Computed values

Calculations on Ba2SiSe2S2 (space group P2_1/m, No. 11) with an estimate of Ce³⁺'s light (PBEsol ΔSCF and a learned potential's force constants, scaled to measurement) yield an estimated photon energy of 5d → 4f emission from trivalent cerium of 2.98 eV.